{"formula": "CdZn2S3", "sg": "#119", "case": "+2.25% biaxial strain in the (001) plane", "xc": "PBEsol", "V/N [Å³/atom]": 21.2}
{"formula": "PtPdAgZn", "sg": "Pmmm", "xc": "PET-OMAD-S (machine-learned potential)", "V/N [Å³/atom]": 14.8}
{"formula": "NiCuIn4", "sg": "P4/mmm", "xc": "SevenNet-0 (machine-learned potential)", "V/N [Å³/atom]": 20.9}
{"formula": "AuGaSiO5", "sg": "#11", "xc": "r²SCAN", "V/N [Å³/atom]": 12.2}
{"formula": "TiVNbN3", "sg": "#156", "xc": "SCAN", "V/N [Å³/atom]": 9.6}
{"formula": "GeSi13", "sg": "#8", "case": "+0.8% uniaxial strain along [010]", "xc": "PET-OMAD-S (machine-learned potential)", "V/N [Å³/atom]": 20.3}
{"formula": "C4H16ClI5N8S4", "sg": "#14", "xc": "r2SCAN+rVV10", "V/N [Å³/atom]": 15.9, "observed": "volume = 16.13 Å³/atom (130 K, diffraction)"}
{"formula": "NbNiRhGa", "sg": "#119", "xc": "r²SCAN", "V/N [Å³/atom]": 14.1}
{"formula": "CsVOF3", "sg": "#55", "xc": "r2SCAN+U", "V/N [Å³/atom]": 17.2, "observed": "volume = 17.16 Å³/atom (150 K, diffraction)"}
{"formula": "Nb4TiC3", "sg": "#194", "xc": "PBEsol", "V/N [Å³/atom]": 12.9}
{"formula": "Rb2Hg3Sn2S8", "sg": "#14", "xc": "r2SCAN+rVV10", "V/N [Å³/atom]": 29.3}
{"formula": "In3Al2P4N", "sg": "Imm2", "xc": "PET-OMAD-S (machine-learned potential)", "V/N [Å³/atom]": 20.8}
{"formula": "VAu6Zn", "sg": "#123", "xc": "r²SCAN", "V/N [Å³/atom]": 16.9}
{"formula": "RbSiH2", "sg": "#5", "xc": "PBEsol", "V/N [Å³/atom]": 23.1}
{"formula": "CaLaAg4Si4", "sg": "#123", "xc": "r²SCAN", "V/N [Å³/atom]": 19.4}
{"formula": "K3BP2", "sg": "#15", "xc": "MACE-MPA-0 (machine-learned potential)", "V/N [Å³/atom]": 29.0, "observed": "volume = 29.20 Å³/atom (diffraction)"}
{"formula": "TiVMo", "sg": "#156", "xc": "r²SCAN", "V/N [Å³/atom]": 15.2}
{"formula": "Zr8Pt", "sg": "I4/mmm", "xc": "PET-MAD-S 1.6 (machine-learned potential)", "V/N [Å³/atom]": 21.9}
{"formula": "Sb2O3", "sg": "Fd-3m", "xc": "PBEsol", "V/N [Å³/atom]": 16.9, "observed": "volume = 17.10 Å³/atom (diffraction)"}
{"formula": "VO2", "sg": "#63", "xc": "PET-OMat-S (machine-learned potential)", "V/N [Å³/atom]": 12.6, "observed": "VO2 (P21/c): volume = 9.79 Å³/atom (diffraction)"}
{"formula": "SnPtS2Te2", "sg": "P2/m", "case": "+2.4% biaxial strain in the (001) plane", "xc": "rev-vdW-DF2", "V/N [Å³/atom]": 25.8}
{"formula": "InGa5Sb29", "sg": "#156", "xc": "r2SCAN+rVV10", "V/N [Å³/atom]": 29.9}
{"formula": "ordered In0.5Al0.5P0.75Sb0.25", "sg": "#8", "xc": "HSE06", "V/N [Å³/atom]": 24.8}
{"formula": "MgCd2HgS4", "sg": "I-42m", "case": "+0.8% uniaxial strain along [100]", "xc": "HSE06", "V/N [Å³/atom]": 24.9}